Simulation summary

r2SCAN+rVV10 run on TiO(SeO4) in P2_1/c finished: calculated band gap = 3.6 eV
HSE06 run on Si2O3F2 in Fdd2 finished: calculated band gap = 7.9 eV
r2SCAN run on Heusler Fe2TiSn in Fm-3m finished: calculated band gap = 0.0 eV
GW (G₀W₀@PBE) run on MgZnSe2 in P3m1 finished: calculated band gap = 2.9 eV
rev-vdW-DF2 run on NbAsP in Cm finished: calculated band gap = 0.0 eV
PBE+U run on Mn5Nb2O12 in R-3 finished: calculated band gap = 1.7 eV
HSE06 run on palmierite-type Pb3V2O8 finished: calculated band gap = 4.3 eV
r2SCAN run on Li2PdPt in R-3m finished: calculated band gap = 0.0 eV
HSE06 run on KTaB2O6 in Pmn2_1 finished: calculated band gap = 5.3 eV
r2SCAN run on LiPd in P-6m2 finished: calculated band gap = 0.0 eV
HSE06 run on double perovskite Ba2CaWO6 in Fm-3m finished: calculated band gap = 4.3 eV; vs experimental value: Ba2CaWO6 (I4/m): band gap = 3.6 eV (powder, diffuse reflectance)
HSE06 run on Ba2PbO3 in P2 finished: calculated band gap = 2.8 eV
an optimally tuned hybrid with spin-orbit coupling run on NaTlSe2 in I4/mcm finished: calculated band gap = 1.9 eV
HSE06 run on LaAcAl2O6 in P4/mmm finished: calculated band gap = 5.2 eV
HSE06 run on Tl3CdSbO5 in C2/m finished: calculated band gap = 2.0 eV
r2SCAN+rVV10 run on Zr2Te3I in Pm finished: calculated band gap = 0.0 eV
DD-r2SCANH with spin-orbit coupling run on La3Lu4YO12 in Pm finished: calculated band gap = 7.3 eV
HSE06 run on AgAuS2 in P4_2/mmc finished: calculated band gap = 0.3 eV
HSE06 run on SrCa2MoO6 in P21/c finished: calculated band gap = 3.7 eV
HSE06 run on Sr4MgRe2O12 in R-3m finished: calculated band gap = 3.2 eV
r2SCAN+rVV10 run on WMoO6 in P2_1 finished: calculated band gap = 2.2 eV
HSE06 run on KNi2AlO6 in Cm finished: calculated band gap = 3.3 eV
HSE06 run on Mg(BF4)I in P4_2/ncm finished: calculated band gap = 5.2 eV
r2SCAN run on L12 Zr3In finished: calculated band gap = 0.0 eV